| Element | Electron affinity (eV) |
|---|---|
| sodium | 0.55 |
| magnesium | unbound |
| aluminum | 0.43 |
| silicon | 1.39 |
| phosphorus | 0.75 |
| sulfur | 2.08 |